Calculated properties

Task: estimate the r2SCAN result for orthorhombic SrHfO3 [Pnma, orthorhombic].
Answer: r2SCAN band gap at 300 K 4.02 eV
Experiment gives SrHfO3 (Pnma) a band gap of 6.1 eV (film, spectroscopic ellipsometry).